DFT results

formula & symmetry & system & functional & atomic volume [Å3/atom] & experiment \\
\hline
cubic Na2Te & Fm-3m, cubic & -1% uniaxial strain along [001] & r²SCAN & 31.8 & unstrained Na2Te (Fm-3m): volume 32.42 Å³/atom (diffraction) \\
tetragonal RbScF4 & P4/mmm, tetragonal & - & r²SCAN & 18.0 & - \\
trigonal RbInP2S6 & P312, trigonal & - & HSE & 28.6 & - \\
hexagonal NaLi2P & P6_3/mmc, hexagonal & - & r²SCAN & 18.0 & - \\
triclinic Cs3Sb2Te3 & P-1, triclinic & no spin & r2SCAN+rVV10 & 46.4 & - \\
LaRu2Ge2 & I4/mmm & - & r²SCAN & 18.8 & - \\
hexagonal KCuSe & P-6m2, hexagonal & - & r²SCAN & 24.1 & KCuSe (P63/mmc): volume 24.06 Å³/atom (diffraction) \\
triclinic Lu(BrO3)(OH)2 & P1, triclinic & - & r2SCAN+rVV10 & 11.5 & - \\
trigonal Al2BAs3 & P3m1, trigonal & - & DFT-LDA & 19.3 & - \\
GaBNP & P3m1 & +1.2% biaxial strain in the (0001) plane & AM05 & 11.9 & - \\
tetragonal PdAu2O4 & I4_1/a, tetragonal & - & r2SCAN+rVV10 & 15.4 & - \\
rhombohedral CdZnSSe & R3m, rhombohedral & - & PET-OMAD-S (machine-learned potential) & 23.5 & - \\
trigonal BaAlGeH & P3m1, trigonal & -2% biaxial strain in the (0001) plane & BLYP & 22.7 & unstrained BaAlGeH (P3m1): volume 21.32 Å³/atom (300 K, diffraction) \\
cubic LaSrAlTiO6 & F-43m, cubic & - & GGA-PBEsol & 11.2 & - \\
rhombohedral InGaSbAs & R3m, rhombohedral & - & PET-OMat-S (machine-learned potential) & 29.8 & - \\
RbTaB2O6 & Ima2 & - & r²SCAN & 14.1 & - \\